Calculated properties

[r2SCAN] LiPSr (P63/mmc, No. 194), at a temperature of 600 K: frequency below which heat is carried in 100 nm grains (50%) = 76 cm-1, frequency below which heat is carried in 100 nm grains (90%) = 202 cm-1
[r2SCANh] Li2Se3Sn (Cc, No. 9): volume = 25.6 Å³/atom; vs observed: volume 25.08 Å³/atom (173 K, diffraction)
[r2SCAN] Ag3Al4 (Imm2, No. 44): interband ε2 (3 eV) = 10, interband ε2 (5 eV) = 2.6
[TM] NbO8ScSi2 (I-4m2, No. 119): volume = 10.5 Å³/atom